In2Te3 (#164)
functional: r2SCAN+rVV10
interband imaginary permittivity ε″ at 3 eV: 13
interband imaginary permittivity ε″ at 5 eV: 9.1

Ba6SrZr(BO3)6 (#148), p-type carriers
functional: r2SCAN + SOC
remark: The holes are so heavy that they may hop rather than move in bands, which the calculation assumes
S (600 K, doping 1e+18 cm⁻³): 797 μV/K
S (600 K, doping 1e+19 cm⁻³): 598 μV/K
S (600 K, doping 1e+20 cm⁻³): 400 μV/K
S (600 K, doping 1e+21 cm⁻³): 199 μV/K

SiS2 (#33), at 600 K
functional: r2SCAN meta-GGA
frequency ω at which the normalized cumulative κ_L reaches 50%: 60 1/cm
frequency ω at which the normalized cumulative κ_L reaches 90%: 212 1/cm

UCoGa5 (#123)
functional: r2SCAN meta-GGA
unscreened Drude ħω_p: 3.14 eV
smallest principal value of unscreened ħω_p: 2.85 eV
lowest plasmon energy: 15.04 eV
fraction of incident sunlight absorbed by an opaque specimen: 44 %
visible light transmittance of a 10 nm film: 17 %
energy width ΔE of the hyperbolic window: 0.00 eV

P63mc InN(11-20) on I-42d AgAlS2(101)
functional: r2SCAN+rVV10 with HSE06 band edges
valence band offset E_v(InN) − E_v(AgAlS2): 0.29 eV
conduction band offset E_c(InN) − E_c(AgAlS2): -2.22 eV

Mg2IrGa3 (#194)
functional: r2SCAN meta-GGA
unscreened Drude ħω_p: 4.94 eV
smallest principal value of unscreened ħω_p: 4.54 eV
lowest plasmon energy: 16.21 eV
fraction of incident sunlight absorbed by an opaque specimen: 44 %
visible light transmittance of a 10 nm film: 22 %
energy width ΔE of the hyperbolic window: 0.00 eV

MgCdZnS3 (Cc), P on S's site
functional: r2SCAN+rVV10, against HSE06's band edges
E_C − E_D: 2.69 eV
energy of the defect's acceptor level (E_VBM = 0): 1.26 eV
deepest defect transition level, from the nearer of the VBM and CBM: 1.26 eV
E_peak of the acceptor emission: 1.59 eV
classical barrier for nonradiative carrier capture: 1.27 eV

half-Heusler TaIrGe
functional: r2SCAN+rVV10
modulus of elasticity in shear: 87 GPa
E: 230 GPa

C14H11N2O11Tb (#2)
functional: HSE06 hybrid DFT
remark: 4f levels left out
calculated energy band gap: 3.85 eV

Ca3MnBi2O9 (#164)
functional: HSEsol
mean atomic volume: 13.4 A^3/atom

In2GaAlSb2As2 (#8), 2 + 2 superlattice
functional: DFT (PBEsol)
mean atomic volume: 28.4 A^3/atom

SrLaSn6 (#166)
functional: r2SCAN meta-GGA
mean Bader basin volume V_Bader of Sr: 19.5 Å³
mean Bader basin volume V_Bader of La: 24.1 Å³
mean Bader basin volume V_Bader of Sn: 30.7 Å³

Mg6TiO8 (#225)
functional: HSE06 hybrid DFT
mean atomic volume: 10.0 A^3/atom

Ti3Co2Au3 (P-62m), Cu substituting for Au, 1 in 9
functional: MACE-MPA-0 (machine-learned potential)
ΔE_sub: 0.47 eV

LaPtAuSn2 (P4/nmm)
functional: r2SCAN meta-GGA
⟨ε_2^inter⟩ (800–2500 nm): 21

stannite Cu2ZnSnS4, -1.5% uniaxial strain along [100]
functional: DFT (PBEsol)
lowest zone-center optical phonon frequency (negative if imaginary): 72.25 1/cm
κ_l,avg (300 K): 12.91 W m⁻¹ K⁻¹
lattice contribution to the thermal conductivity normal to the c axis at 300 K: 13.50 W m⁻¹ K⁻¹
κ_ph ∥ c at 300 K: 11.73 W m⁻¹ K⁻¹
average lattice thermal conductivity of the isotopically pure crystal at 300 K: 13.19 W m⁻¹ K⁻¹
experimental value: unstrained Cu2ZnSnS4 (I-42m): thermal conductivity 3 W/(m K) (300 K, measured total conductivity of a poor electrical conductor)

Ba4Sr2Pd (C2/m)
functional: r2SCAN meta-GGA
mean Bader basin volume V_Bader of Ba: 56.0 Å³
mean Bader basin volume V_Bader of Sr: 58.1 Å³
mean Bader basin volume V_Bader of Pd: 49.6 Å³

Pnma IrGe(001) on Fm-3m CaS(100)
functional: r2SCAN+rVV10 with HSE06 band edges
remark: this method failed a lab check: a barrier's change between two metals on one substrate
Schottky barrier Φ_n: 1.23 eV
Schottky barrier Φ_p: 2.16 eV

Ca4ZrTa3N8 (#166)
functional: r2SCAN meta-GGA
unscreened Drude ħω_p: 4.71 eV
smallest principal value of unscreened ħω_p: 3.85 eV
lowest plasmon energy: 1.79 eV
width of the transparency window above the plasmon: 0.00 eV
fraction of incident sunlight absorbed by an opaque specimen: 53 %
visible light transmittance of a 10 nm film: 73 %

Ba2MgHfSe5 (Cmc21)
functional: r2SCAN+rVV10
per-atom electron population of the occupied Ba(5p) states: 6.0
band center ε_5p − E_VBM of occupied Ba states: -12.24 eV
per-atom electron population of the occupied Hf(5d) states: 2.6
per-atom electron population of the occupied Se(4p) states: 5.1
band center ε_4p − E_VBM of occupied Se states: -1.79 eV

BeAg2TiS4 (I-42m)
functional: DFT (PBEsol)
direction-averaged hole mass m_h (harmonic mean): 1.777 m0
G_VRH: 14.28 GPa
E_Hill: 40.33 GPa
single-crystal elastic constant C11: 94.00 GPa
single-crystal elastic constant C12: 70.85 GPa

Na3Np2ZrS6 (C2/m)
functional: r2SCAN meta-GGA
Fermi-level density of states g(E_F) in the presence of SOC: 0.28 per eV per atom

TlCa4GdTh3Br23 (#6)
functional: r2SCAN+rVV10
remark: the magnetic order is undecided
site magnetic moment (max.): 7.07 μB
magnetisation μ_0M: 0.10 T
energy of the lowest non-ferromagnetic order relative to the ferromagnetic state: -3 meV per magnetic atom

In2Nb3S6 (#189)
functional: PBEsol+DMFT at 600 K with a fixed double counting
share of the density of states projected onto magnetic ions at the poorer gap edge in dynamical mean-field theory (0 if there is no gap or a wide band sets it): 0.00 %

orthorhombic SiAs2
functional: r2SCAN+D4
sliding barrier ΔE_slide: 0.72 meV/Å^2
energy barrier for interlayer sliding at the more resistant gap if two exist: 0.72 meV/Å^2

NaCdAlF6 (#62)
functional: r2SCAN meta-GGA
C44: 25.9 GPa
C55: 29.0 GPa
C66: 27.0 GPa

BaSb2Se4 (#14), nitrogen dopant on a selenium site (N_Se), site 4e at 0.4 0.08 0.4
functional: r2SCAN+rVV10 with HSE06 band edges
remark: further charges may be stable
(+/-) thermodynamic transition level above the valence band edge: 0.11 eV
(+/-) thermodynamic transition level below the conduction band edge: 1.54 eV

Mg2In6Sn (#2)
functional: r2SCAN meta-GGA
ħω_p: 6.29 eV
square root of the mean-square Fermi velocity: 9.87 ×10⁵ m/s
product of resistivity and mean free path: 13.2 ×10⁻¹⁶ Ω m²
minimum plasma frequency: 5.75 eV
highest plasma frequency ω_p in any direction: 7.04 eV
electrical resistivity times electron mean free path (ρ·λ) for transport along the best axis: 11.1 ×10⁻¹⁶ Ω m²

Sr3Sb2Te2S4 (#166)
functional: r2SCAN+rVV10 shifted to the HSE06 gap
calculated energy difference ΔE (absorption onset minus band gap): 0.33 eV
threshold energy for direct absorption of 10 per micrometer: 2.01 eV
589 nm absorption coefficient due to k-conserving transitions: 14 per μm
limiting efficiency of a 0.5-micrometre-thick solar cell based on the direct absorption spectrum: 26.0 %

KPaP2 (#166)
functional: r2SCAN+rVV10 shifted to the HSE06 gap
calculated energy difference ΔE (absorption onset minus band gap): 0.11 eV
threshold energy for direct absorption of 10 per micrometer: 2.28 eV
589 nm absorption coefficient due to k-conserving transitions: 0.00 per μm
limiting efficiency of a 0.5-micrometre-thick solar cell based on the direct absorption spectrum: 18.0 %

Ba8As4OF2 (#139)
functional: r2SCAN+rVV10
mean Bader basin volume V_Bader of Ba: 28.4 Å³
mean Bader basin volume V_Bader of As: 48.8 Å³
mean Bader basin volume V_Bader of O: 15.6 Å³
mean Bader basin volume V_Bader of F: 13.1 Å³

tetragonal SrAu2O4 (101) covered by cubic titanium nitride (100)
functional: r2SCAN+rVV10
shortest distance across the interface: 1.66 Å
interface dipole potential: -1.56 eV